DFT results

1. CdSb4Se4 (P-3m1): r²SCAN+D4 ρ_calc 6.03 g cm⁻³, DOS at E_F 0.01 per eV per atom
2. Mg3Ga2Sn2 (C2/m): r²SCAN calculated band gap 0.00 eV
3. gamma-trisilicon tetranitride, phosphorus atom occupying a silicon lattice site (PSi), Wyckoff position 8a at (0.12, 0.12, 0.12), chemical potentials most favourable to the defect: r²SCAN with HSE06 band edges formation energy (E_F = E_g/2) 0.71 eV
4. potassium tetrasilicate (K₂Si₄O₉) (P6₃/m): vdW-DF-cx atomic volume 12.1 A^3/atom; vs measured: volume = 12.00 Å³/atom (diffraction)
5. Co4Ni4AsP3 (I4mm), at 10 GPa: HSE calculated band gap 0.00 eV
6. ZnGa₂GeN₄ (I4̄2m), nitrogen vacancy defect (VN): r²SCAN with HSE06 band edges no-phonon line energy for hole trapping by the defect in charge state 0 2.61 eV, d_FC (hole capture, initial charge state 0) 0.60 eV, average phonon energy ⟨ħω⟩ for hole trapping at a defect of charge 0 50 meV, lower limit on the Huang–Rhys factor for hole capture by a center of charge 0 12.0, classical barrier for nonradiative hole capture in charge state 0 1.68 eV, PL band maximum ħω_max for radiative capture of a VBM hole in charge state 0 2.01 eV
7. CaRhSn₂ (Cmcm): r²SCAN unscreened plasma frequency 4.2 eV, ⟨v_F²⟩^(1/2) 0.65 ×10⁶ m/s, electronic density of states N(E_F) for both spin directions 0.35 per eV per atom, EPC constant λ 0.29, transport electron-phonon coupling constant 0.30, energy below which phonons contribute 50% of the transport coupling constant λ_tr 13 meV
8. germanium monophosphide (GeP), sheet, bilayer, 0° twist, P atop Ge: HISS E_vac − E_CBM 4.37 eV
9. dibismuth tetroxide (BiO₂) (Pnna): r²SCAN energy separation between the two highest valence bands 0.00 eV
10. NiTh₂S₄ (P2₁): r²SCAN ρ_calc 7.17 g cm⁻³, energy above the convex hull of competing phases 93 meV/atom, cohesive energy (E_coh) 5.94 eV/atom
11. BiGa2Se4 (P4/nnc), at 600 K: r²SCAN+rVV10 median mean free path of heat-carrying phonons 27 nm, median v_g (heat carriers) 1.6 km/s, τ_median of heat-conducting phonons 18 ps
12. MoV₂TaC₄ (Pmm2): PET-OMAD-S (machine-learned potential) softest optical mode frequency at q = 0 (negative if unstable) 41.50 1/cm
13. ScGaGe (Cmcm): r²SCAN atomic volume 18.2 A^3/atom
14. P4/mmm FePt(101) on P-1 CaGe2O5(010): r²SCAN+rVV10 (remark: this method failed a lab check: work of separation) work per unit area to separate the interface into two free surfaces 1.61 J/m²
15. CsRhTe2 (R-3m): r²SCAN+rVV10 principal EFG component V_zz at the Cs site -13.3 ×10²¹ V/m², electric field gradient asymmetry η at the cesium nucleus 0.00, magnitude of the Cs quadrupole coupling constant 1.10 MHz, frequency of the uppermost Cs NQR line 0.236 MHz, principal EFG component V_zz at the Rh site 1.56 ×10²¹ V/m², electric field gradient asymmetry η at the rhodium nucleus 0.00
16. RhCu₆Ag₂ (Imm2): r²SCAN+SOC density of states within about 0.4 eV of the Fermi energy 0.432 states/eV per atom
17. TiCr4Al (F-43m): r²SCAN interband contribution to ε_2 at 0.5 eV 84, interband contribution to ε_2 at 0.75 eV 58, interband contribution to ε_2 at 1 eV 50, interband contribution to ε_2 at 1.25 eV 58, interband contribution to ε_2 at 1.5 eV 51, interband contribution to ε_2 at 2 eV 36
18. Rb₂ZrCl₄F₂ (C2/m): r²SCAN+rVV10 principal EFG component V_zz at the F site 1.56 ×10²¹ V/m², electric field gradient asymmetry η at the fluorine nucleus 0.89
19. Mo (110)/PbI₂ (0001) interface, lattice match 2: r²SCAN+rVV10 with HSE06 band edges (remark: this method failed a lab check: a barrier's change between two metals on one substrate) n-SBH 0.00604 eV, p-SBH 2.19 eV
20. Zr₃₃.₃₃O₆₆.₆₇ glass, gold interstitial (Auᵢ), averaged over sites: r²SCAN (remark: the same calculation in HSE06 failed its lab check; a learned potential made the glass) (2+/3+) triple donor level above the valence band 1.05 eV, (1+/2+) double donor level above the valence band 0.55 eV, (0/1+) donor level above the valence band 3.00 eV, (1-/0) acceptor level above the valence band 2.24 eV, (1+/3+) transition level above the valence band 0.80 eV, (1-/1+) transition level above the valence band 2.62 eV
21. Cmc21 BaZnF4(110) on Pm-3m SrTiO3(110): r²SCAN+rVV10 with HSE06 band edges valence band offset of BaZnF₄ with respect to SrTiO₃ -2.06 eV, conduction band offset of BaZnF₄ with respect to SrTiO₃ 1.77 eV
22. Ta₂VF₁₂ (001) (P1̄), top layer F, then F, F and Ta, from the bulk band edges: r²SCAN+U+rVV10 surface ionisation energy 6.04 eV
23. antiperovskite tetramanganese nitride: r²SCAN atomic volume 12.5 A^3/atom; vs measured: volume = 11.57 Å³/atom (diffraction)
24. K₂Li₃FeO₄ (P2₁/c): r²SCAN+U and HSE06 maximum polar LO phonon wavenumber 705 1/cm
25. Sc5IrAu2 (Pbam): r²SCAN K_0 93 GPa
26. TiVO₄ (P2₁/c): r²SCAN+U magnetic moment 0.17 μB/atom
27. Ca3Ag3Ga8 (Immm): r²SCAN ρλ along the worst axis 25.4 ×10⁻¹⁶ Ω m²
28. LaYMg2 (Fm-3m): r²SCAN CIE L* 79, CIELAB red-green coordinate a* -1, colour coordinate b* 3, metric chroma C*_ab 3
29. CaO (100)/RbHoSe₂ (112̄0) heterojunction: r²SCAN+rVV10 with HSE06 band edges (remark: 4f levels left out) valence band offset of CaO with respect to RbHoSe₂ -1.65 eV, conduction band offset of CaO with respect to RbHoSe₂ 1.09 eV
30. CaMn₄Se₈ (R3̄m): r²SCAN magnetic moment 1.08 μB/atom
31. CsRb₃Cd₂Pb₂ (Pm): GW (G0W0 from r²SCAN) calculated band gap 0.62 eV
32. KYTeSe (R3m): HSE calculated band gap 2.09 eV